First-principles data

We ran r²SCAN+rVV10 on Br9 Mo2 Rb3 [P63/mmc] and found that its site magnetic moment (max.) is 1.86 Bohr magnetons and its magnetization is 0.00 T.

We ran r2SCAN on As1 Mn4 Rb1 Se3 [Amm2] and found that its site magnetic moment (max.) is 4.03 Bohr magnetons, its magnetization is 0.00 T and its energy change from FM to the most stable non-FM ordering is -422 meV per magnetic atom.

When Ge2 Mn1 Nd1 Rh1 [I-4m2] is calculated with r2SCAN (remark: 4f moments left out), the site magnetic moment (max.) is 3.62 Bohr magnetons, the magnetization is 0.00 T, the absolute spin polarisation at the Fermi level is 0.0 % and the energy change from FM to the most stable non-FM ordering is -96.4 meV per magnetic atom.

We ran r2SCAN on CaCrAs [P4/nmm] and found that its site magnetic moment (max.) is 3.62 Bohr magnetons, its magnetization is 0.00 T, its absolute spin polarisation at the Fermi level is 0.0 % and its energy change from FM to the most stable non-FM ordering is -535 meV per magnetic atom.

Experimentally, Li2 Mn1 O3 (C2/m) has an ordered moment of 2.345 μB (for Mn, 6 K, neutron powder diffraction). We ran r²SCAN+U on Li2 Mn1 O3 [Fddd] and found that its site magnetic moment (max.) is 2.62 Bohr magnetons, its magnetization is 0.71 T and its energy change from FM to the most stable non-FM ordering is 3 meV per magnetic atom.

When Li2 Mg5 Ni3 O10 [P-1] is calculated with HSE06, the site magnetic moment (max.) is 1.68 Bohr magnetons and the magnetization is 0.00 T.

We ran r²SCAN+U+rVV10 on As1 Cl1 Mn2 [P-3m1] and found that its site magnetic moment (max.) is 4.50 Bohr magnetons, its magnetization is 0.00 T and its energy change from FM to the most stable non-FM ordering is -192.8 meV per magnetic atom.

We ran r²SCAN+rVV10 on As1 Mn2 Rb1 S1 [Pnma] and found that its site magnetic moment (max.) is 4.16 Bohr magnetons, its magnetization is 0.00 T and its energy change from FM to the most stable non-FM ordering is -224 meV per magnetic atom.

When YSc2Te3 [P63/mmc] is calculated with r2SCAN, the site magnetic moment (max.) is 0.18 Bohr magnetons, the magnetization is 0.04 T, the absolute spin polarisation at the Fermi level is 11 % and the energy change from FM to the most stable non-FM ordering is 11.1 meV per magnetic atom.

When C1 Co3 Sc1 [Cmcm] is calculated with r2SCAN, the site magnetic moment (max.) is 2.01 Bohr magnetons, the magnetization is 0.00 T, the absolute spin polarisation at the Fermi level is 0.0 % and the energy change from FM to the most stable non-FM ordering is -84 meV per magnetic atom.

We ran r²SCAN+U on Cl3 Mn1 Na1 [P6322] and found that its site magnetic moment (max.) is 4.54 Bohr magnetons, its magnetization is 0.00 T and its energy change from FM to the most stable non-FM ordering is -20 meV per magnetic atom.

As measured, Cl2 Fe1 (hexagonal, R-3m) has an ordered moment of 4.4 μB (for Fe, neutron diffraction). As measured, Cl2 Fe1 (phase not stated) has a saturation magnetisation of 0.758 T (single crystal, along c, 1.3 K, field-induced saturation of a metamagnet). We ran r²SCAN+rVV10 on Cl2 Fe1 [P31m] and found that its site magnetic moment (max.) is 3.52 Bohr magnetons, its magnetization is 0.00 T and its energy change from FM to the most stable non-FM ordering is -3.9 meV per magnetic atom.

When V2CS [P63/mmc] is calculated with r2SCAN (remark: the magnetic order is undecided), the site magnetic moment (max.) is 0.40 Bohr magnetons, the magnetization is 0.00 T, the absolute spin polarisation at the Fermi level is 0.0 % and the energy change from FM to the most stable non-FM ordering is -1.2 meV per magnetic atom.

When Co3 Fe11 Sn2 [Pm-3m] is calculated with r2SCAN, the site magnetic moment (max.) is 2.88 Bohr magnetons, the magnetization is 2.05 T, the absolute spin polarisation at the Fermi level is 40 % and the energy change from FM to the most stable non-FM ordering is 156 meV per magnetic atom.

When Sc3MnSi3 [C2/m] is calculated with PBE, the site magnetic moment (max.) is 1.91 Bohr magnetons, the magnetization is 0.00 T, the absolute spin polarisation at the Fermi level is 0.0 % and the energy change from FM to the most stable non-FM ordering is -23 meV per magnetic atom.

When rhombohedral TiF3 is calculated with r2SCAN, the site magnetic moment (max.) is 0.72 Bohr magnetons and the magnetization is 0.20 T.